Calculations on Bi vacancy in Sm3Au3Bi4 in I-43d with r2SCAN+rVV10 with HSE06 band edges yield a N_unpaired (q = +1) of 0.00, a N_unpaired (q = 0) of 1 and a N_unpaired (q = -1) of 0.00.
Calculations on Na₇Al₂Sb₅ in P2₁/m, monoclinic with r2SCAN+rVV10 yield a conduction-band effective mass of 0.32 mₑ.
With r2SCAN with HSE06 band edges, we obtain for a germanium interstitial (Geᵢ) in orthorhombic dicalcium germanide a ZPL of the conduction-band-to-defect transition (initial charge state 0) of 0.38 eV, a Franck-Condon shift d_FC for capture of an electron by a center of charge 0 of 0.15 eV, a photoluminescence peak energy for radiative recombination of a conduction-band electron with the defect in charge state 0 of 0.23 eV and an emission linewidth at 300 K for electron capture by the 0 charge state of 0.21 eV.
With r2SCAN meta-GGA, we obtain for AgCrTiS4 in I212121 an a-axis electron effective mass of 0.36 mₑ, an electron effective mass along the b axis of 0.45 mₑ and a c-axis electron effective mass of 1.9 mₑ.
Calculations on C₂₀H₈O₂ in P2₁/c, monoclinic with r2SCAN+D3(BJ)-ATM (remark: doubtful) yield a conduction-band effective mass of 3.86 mₑ.
Calculations on BiMgO3 in P21/c with r2SCAN meta-GGA yield a bulk modulus K of 140 GPa.
Calculations on C₁₄H₁₂O₈S₄ in P1̄, triclinic (+1% axial strain in the [001] direction) with rVV10 (remark: doubtful: the cell isn't fully relaxed) yield a reciprocal of the direction-averaged inverse hole effective mass of 2.157 mₑ, an energy relative to the unstrained structure of 0.116 meV/atom and a stress along the uniaxial loading direction (positive for tension) of 0.193 GPa.
With r2SCAN meta-GGA, we obtain for Sc₇Al₃ in Immm, orthorhombic a shortest Sc–Al bond length of 2.80 angstrom and a NN Sc–Sc separation of 3.06 angstrom.
Calculations on holes in the valence band of GeSbS in Pnna, orthorhombic with r2SCAN+SOC yield a Seebeck coefficient at 600 K and a carrier concentration of 1e+18 cm⁻³ of 740 μV/K, a Seebeck coefficient at 600 K and a carrier concentration of 1e+19 cm⁻³ of 542 μV/K, a Seebeck coefficient at 600 K and a carrier concentration of 1e+20 cm⁻³ of 346 μV/K and a Seebeck coefficient at 600 K and a carrier concentration of 1e+21 cm⁻³ of 159 μV/K.
With r2SCAN meta-GGA, we obtain for Cs₂Rb₂BaSrTh₂O₈ in Pma2, orthorhombic a calculated band gap of 3.80 eV.
Calculations on LiPr₄IrO₈ in Cmmm, orthorhombic with r2SCAN meta-GGA yield an E_f of -2.94 eV/atom.
With r2SCAN meta-GGA, we obtain for the (001) facet of wadsleyite (magnesium orthosilicate) in Imma, orthorhombic (top layer a half-occupied layer of Mg₄O₄, then 2 O) an O surface-atom displacement along the outward normal, referenced to the slab center of 0.11 angstrom and a Mg surface-atom displacement along the outward normal, referenced to the slab center of -0.19 angstrom.
With r2SCAN with HSE06 band edges, we obtain for Lu on Ge's site in Lu2Ge2O7 in P-1 (site 2i at 0.23 0.94 0.35, in the growth that favours it most) an energy of formation for net charge +2 with the electron chemical potential at the VBM of 1.40 eV, an energy of formation for net charge +1 with the electron chemical potential at the VBM of 2.23 eV, an energy of formation for net charge 0 with the electron chemical potential at the VBM of 3.42 eV and an energy of formation for net charge -1 with the electron chemical potential at the VBM of 5.17 eV.
With r2SCAN+rVV10, we obtain for Pnma GdAlO3(100) on Pnma K2SO4(010) an interfacial work of separation of 0.850 J m-2, a minimum interfacial distance of 1.99 angstrom and an interfacial dipole of 1.33 eV.
With r2SCAN+rVV10, we obtain for C₁₁H₁₃F₃O₇ in P2₁, monoclinic a m*_DOS (electrons) of 3.1 mₑ, an effective density of states in the conduction band at 300 K of 1.4e+20 per cm³, a ΔE to next CB of 0.00 eV, a hole effective mass m_h* of 17 mₑ, a hole density-of-states effective mass of 11 mₑ and a 300 K effective density of valence-band states N_V of 9.3e+20 per cm³.
Calculations on Sr₂ZnTeO₆ in C2/m, monoclinic with r2SCAN shifted to the HSE06 gap yield a refractive index extrapolated to infinite wavelength of 1.93, a clamped-ion dielectric permittivity ε(∞) of 3.71, a refractive index at 589 nm of 1.96, a Δn (long-wavelength limit) of 0.014, a birefringence (λ = 589 nm) of 0.015 and an Abbe number (ν_d) of 35.
With r2SCAN+rVV10, we obtain for P-421c Pd4S(110) on C2/m Ca3V2O8(100) a minimum interfacial distance of 2.15 angstrom and an interfacial dipole of 0.87 eV.
Calculations on C₁₆H₄N₄Cl₄ in P1̄, triclinic with r2SCAN+rVV10 yield a bulk modulus K of 15 GPa.
With HSEsol, we obtain for Ag₂GeS₃ in Cmc2₁, orthorhombic a calculated band gap of 1.64 eV. When Ag2GeS3 (Cmc21) is measured, the band gap is 1.98 eV (optical absorption edge).
With r2SCAN meta-GGA, we obtain for TaWAs₂ in Pmc2₁, orthorhombic (1/1 superlattice) a calculated density of 12.50 g/cm^3, an average nearest-neighbor distance ⟨d_NN⟩ of 2.551 angstrom, a lattice constant a of 3.488 angstrom, a unit-cell parameter b of 6.346 angstrom, a unit-cell edge length c of 6.179 angstrom and an avg. distance from W to its 8 NNs of 2.681 angstrom.
Calculations on Eu₄Sb₂O in I4/mmm, tetragonal with r2SCAN+rVV10 yield a CIE L* of 61, an a* value of -1, a b* value of -6 and a chroma in the CIE L*a*b* colour space of 6.
Calculations on BaIn₂Se₂S₂ in Cccm, orthorhombic with r2SCAN+rVV10 yield an energy separation between the two highest valence bands of 0.02 eV.
With DFT (PBEsol), we obtain for the (100) facet of AgCuAl₂Te₄ in I4̄2m, tetragonal (slab thickness = 6.1 Å) a surface energy γ of 0.73 J m-2.
Calculations on LiPdIn₂ in Fm3̄m, cubic with r2SCAN meta-GGA yield a Fermi-surface rms of the electron group velocity of 1.14 ×10⁶ m/s, an electron–phonon coupling-weighted log-average phonon energy ħω_log of 9.5 meV, a root-mean-square phonon energy ħω_2 weighted by electron–phonon coupling of 15 meV, a λ⟨ω²⟩ of 84 meV², a phonon energy at 50% of the integrated e-ph coupling strength λ of 9.0 meV and a ħω_max of 41 meV.
With HSE03+SOC, we obtain for the (110) surface of RuWO5 in Pmma (4.0 Å film) a calculated band gap of 0.00 eV.
With PBEsol+DMFT, we obtain for CuO in P42/mmc (-2.4% uniaxial strain along [100]) a calculated band gap of 2.35 eV.
Calculations on PtSnS in Pca2₁, orthorhombic with DFT (PBEsol) yield an E_f of -0.65 eV/atom.
With r2SCAN meta-GGA, we obtain for CeGa in Cmcm, orthorhombic a hyperbolic window width of 0.00 eV and an absorptive part ε_2 of the interband dielectric function averaged from 800 to 2500 nm of 29.
With r2SCAN meta-GGA, we obtain for the (010) facet of Y₂PtSi in Amm2, orthorhombic (slab thickness = 9.9 Å) a work function φ of 3.66 eV.
With r2SCAN meta-GGA, we obtain for lithium calcium germanate in I4̄2m, tetragonal (remark: signs depend on the cell's orientation) a second-order NLO tensor element d14 of -0.77 pm/V.
With r2SCAN meta-GGA, we obtain for V₂Pd₈Sb in C2/m, monoclinic a V 3d PDOS per atom integrated over occupied states of 3.7, an E_F-referenced center of mass of the occupied V 3d partial DOS of -1.82 eV, a Pd 4d PDOS per atom integrated over occupied states of 9.3, an E_F-referenced center of mass of the occupied Pd 4d partial DOS of -3.11 eV, a Sb 5s PDOS per atom integrated over occupied states of 1.6 and an E_F-referenced center of mass of the occupied Sb 5s partial DOS of -10.10 eV.
With r2SCAN meta-GGA, we obtain for LaRh₂B₂C in I4/mmm, tetragonal a La 5d PDOS per atom integrated over occupied states of 1.8, an E_F-referenced center of mass of the occupied La 5d partial DOS of -3.14 eV, a La 4f PDOS per atom integrated over occupied states of 0.2, an E_F-referenced center of mass of the occupied La 4f partial DOS of -1.87 eV, a Rh 4d PDOS per atom integrated over occupied states of 8.2 and an E_F-referenced center of mass of the occupied Rh 4d partial DOS of -2.46 eV.